| crystal | symmetry | system | method | result | observed |
|---|---|---|---|---|---|
| Tb$_4$FeGa$_6$Ge$_6$ | Im$\bar{3}$m | - | r²SCAN | phonon entropy at 50 K 87 J/(mol K); phonon entropy at 100 K 258 J/(mol K); phonon entropy at 200 K 508 J/(mol K); phonon entropy at 298 K 670 J/(mol K); phonon entropy at 600 K 960 J/(mol K); phonon entropy at 1000 K 1175 J/(mol K) | - |
| hexagonal WSi2 | P6222 | - | a learned potential, quasi-harmonic to first order, at constant pressure, on a structure that the potential relaxed and DFT didn't | constant-pressure heat capacity at 300 K from a machine-learning potential 64.8 J/(mol K) | WSi2 (I4/mmm): heat capacity 15.35 cal/(mol K) (293 K) |
| Ti6RhGa5 | Immm | - | r²SCAN | ΔE$_{hull}$ 25 meV per atom; E$_{coh}$ 4.55 eV per atom; N(E$_F$) 0.63 per eV per atom; bare Sommerfeld coefficient 17.9 mJ/(mol K²); mass density 6.65 g/cm^3 | - |
| RbMo6Se7 | R-3 | - | r²SCAN | ΔE$_{hull}$ 9 meV per atom; E$_{coh}$ 4.47 eV per atom; N(E$_F$) 0.35 per eV per atom; bare Sommerfeld coefficient 11.3 mJ/(mol K²); mass density 5.99 g/cm^3 | - |
| Ti$_3$MoAs$_4$ | P$\bar{3}$m1 | - | r²SCAN | ΔE$_{hull}$ 67 meV per atom; E$_{coh}$ 4.70 eV per atom; N(E$_F$) 0.52 per eV per atom; bare Sommerfeld coefficient 9.84 mJ/(mol K²); mass density 6.48 g/cm^3 | - |
| BaLa$_8$Co$_4$ | I4/m | - | r²SCAN | ΔE$_{hull}$ 86 meV per atom; E$_{coh}$ 4.00 eV per atom; N(E$_F$) 0.75 per eV per atom; bare Sommerfeld coefficient 22.9 mJ/(mol K²); mass density 5.94 g/cm^3 | - |
| CaYS$_2$ | P4/mmm | - | GGA-PBEsol | lowest Γ-point phonon frequency excluding acoustic modes (imaginary reported as negative) 121.4 cm-1; mean linear thermal expansivity at 300 K 11.78 ×10⁻⁶ K⁻¹; linear thermal expansion coefficient perpendicular to the c axis at 300 K 11.99 ×10⁻⁶ K⁻¹; CTE ∥ c at 300 K 11.35 ×10⁻⁶ K⁻¹; macroscopic Grüneisen parameter at 300 K 1.613; C$_p$ at 300 K 93.52 J/(mol K) | - |
| BaAg$_2$InSe$_4$ | I$\bar{4}$2m | - | r2SCAN+rVV10 | ΔE$_{hull}$ 20 meV per atom; E$_{coh}$ 3.64 eV per atom; N(E$_F$) 0.41 per eV per atom; bare Sommerfeld coefficient 7.68 mJ/(mol K²); mass density 6.08 g/cm^3 | - |
| Y5ZrN6 | C2/m | - | r2SCAN, quasi-harmonic to first order, at constant pressure, with the electrons' part, if any | C$_P$ (r²SCAN, T = 300 K) 251 J/(mol K) | - |
| niobium monophosphide (NbP) | Pnma | cell parameters taken from WP | PBEsol+DMFT | Sommerfeld coefficient γ 1.446 mJ/(mol K²) | NbP (I41md): Sommerfeld coefficient 0.15 mJ/(mol K²) (below 10 K, from the heat capacity, on a single crystal) |
| Zr5C4O | Immm | - | r²SCAN | ΔE$_{hull}$ 13 meV per atom; E$_{coh}$ 7.60 eV per atom; N(E$_F$) 0.20 per eV per atom; bare Sommerfeld coefficient 4.7 mJ/(mol K²); mass density 6.69 g/cm^3 | - |
| Mo2TiSe6 | P-31m | - | PBEsol+DMFT | Sommerfeld coefficient γ 10.971 mJ/(mol K²) | - |
| dicalcium silicide (Ca$_2$Si) | Fm$\bar{3}$m | - | r²SCAN | phonon entropy at 50 K 6.6 J/(mol K); phonon entropy at 100 K 28.2 J/(mol K); phonon entropy at 200 K 67.2 J/(mol K); phonon entropy at 298 K 94.2 J/(mol K); phonon entropy at 600 K 144.9 J/(mol K); phonon entropy at 1000 K 182.7 J/(mol K) | - |
| BaMnAgP | P4/nmm | - | r²SCAN | ΔE$_{hull}$ 70 meV per atom; E$_{coh}$ 3.58 eV per atom; N(E$_F$) 0.32 per eV per atom; bare Sommerfeld coefficient 3.04 mJ/(mol K²); mass density 5.75 g/cm^3 | - |
| Na$_2$TiCl$_4$ | Pbam | - | r2SCAN+U | heat capacity at constant volume (50 K) 53.2 J/(mol K); heat capacity at constant volume (100 K) 115.5 J/(mol K); heat capacity at constant volume (200 K) 155.4 J/(mol K); heat capacity at constant volume (298 K) 165.2 J/(mol K); heat capacity at constant volume (600 K) 172.2 J/(mol K); heat capacity at constant volume (1000 K) 173.6 J/(mol K) | - |
| LaSiTe3 | R-3 | - | r2SCAN+rVV10, harmonic, at constant volume | isochoric heat capacity at 298 K from r2SCAN harmonic lattice dynamics 117.5 J/(mol K) | - |
| ZrV$_2$C$_2$ | Immm | - | PBEsol+DMFT | Sommerfeld coefficient γ 4.770 mJ/(mol K²) | - |
| NiAs-type vanadium(II) sulfide (VS) | - | at a pressure of 5 GPa | PBEsol+DMFT | Sommerfeld coefficient γ 5.786 mJ/(mol K²) | - |
| VCo2Ge | I4/mmm | - | PBEsol+DMFT | Sommerfeld coefficient γ 40.76 mJ/(mol K²) | - |
| La4SiAs2S | P2/m | - | r2SCAN+rVV10 | ΔE$_{hull}$ 46 meV per atom; E$_{coh}$ 5.58 eV per atom; N(E$_F$) 0.13 per eV per atom; bare Sommerfeld coefficient 2.40 mJ/(mol K²); mass density 5.54 g/cm^3 | - |
| SrRh$_2$ | Fd$\bar{3}$m | - | r²SCAN | ΔE$_{hull}$ 0.0 meV per atom; E$_{coh}$ 4.50 eV per atom; N(E$_F$) 0.78 per eV per atom; bare Sommerfeld coefficient 5.52 mJ/(mol K²); mass density 8.56 g/cm^3 | Sommerfeld coefficient 27.3 mJ/(mol K²) (by heat capacity, on a polycrystal), density 8.605 g/cm³ (Cu2Mg type (C15)) |
| ScMgNiCu | F$\bar{4}$3m | - | r²SCAN | ΔE$_{hull}$ 60 meV per atom; E$_{coh}$ 3.81 eV per atom; N(E$_F$) 0.62 per eV per atom; bare Sommerfeld coefficient 5.84 mJ/(mol K²); mass density 5.19 g/cm^3 | - |
| Ba$_2$Sr(BO$_3$)$_2$ | C2/m | - | r²SCAN | phonon entropy at 50 K 25 J/(mol K); phonon entropy at 100 K 81 J/(mol K); phonon entropy at 200 K 177 J/(mol K); phonon entropy at 298 K 249 J/(mol K); phonon entropy at 600 K 402 J/(mol K); phonon entropy at 1000 K 530 J/(mol K) | - |
| Ta$_4$Nb$_4$V | I4/mmm | - | r²SCAN | ΔE$_{hull}$ 28 meV per atom; E$_{coh}$ 6.91 eV per atom; N(E$_F$) 1.09 per eV per atom; bare Sommerfeld coefficient 23.04 mJ/(mol K²); mass density 11.97 g/cm^3; heat of formation with spin-orbit effects included -0.003 eV per atom | - |